Pb (#225) by DFT (PBEsol) -> C44 19.74 GPa, Poisson's ratio (Hill) 0.381, polycrystalline longitudinal sound velocity 2.366 km/s, transverse elastic wave velocity in the polycrystal 1.039 km/s, elastic-constant Debye temperature TD 112.4 K [observed: C44 = 14.8 GPa (single crystal, 298 K), Poisson's ratio = 0.42 (296 K, sand cast), longitudinal speed of sound = 2160 m/s (298 K, annealed), transverse speed of sound = 701 m/s (polycrystal), Debye temperature = 88 K (fcc)]
TiW2 (#164) by EAM (force field) -> C44 80.73 GPa, Poisson's ratio (Hill) 0.285, polycrystalline longitudinal sound velocity 4.881 km/s, transverse elastic wave velocity in the polycrystal 2.675 km/s, elastic-constant Debye temperature TD 347.8 K
wurtzite BP (P63mc), at 16 GPa by PET-OMAD-S (machine-learned potential) -> C44 123.1 GPa, Poisson's ratio (Hill) 0.229, polycrystalline longitudinal sound velocity 11.31 km/s, transverse elastic wave velocity in the polycrystal 6.704 km/s, elastic-constant Debye temperature TD 1005 K [observed: BP (F-43m) at ambient pressure: Poisson's ratio = 0.19, Debye temperature = 985 K]
NaAlSi (#129) by PET-OMAD-S (machine-learned potential) -> C44 20.11 GPa, Poisson's ratio (Hill) 0.264, polycrystalline longitudinal sound velocity 5.654 km/s, transverse elastic wave velocity in the polycrystal 3.202 km/s, elastic-constant Debye temperature TD 387.1 K [observed: Debye temperature = 385 K (tetragonal anti-PbFCl type, calorimetric, low-temperature heat capacity)]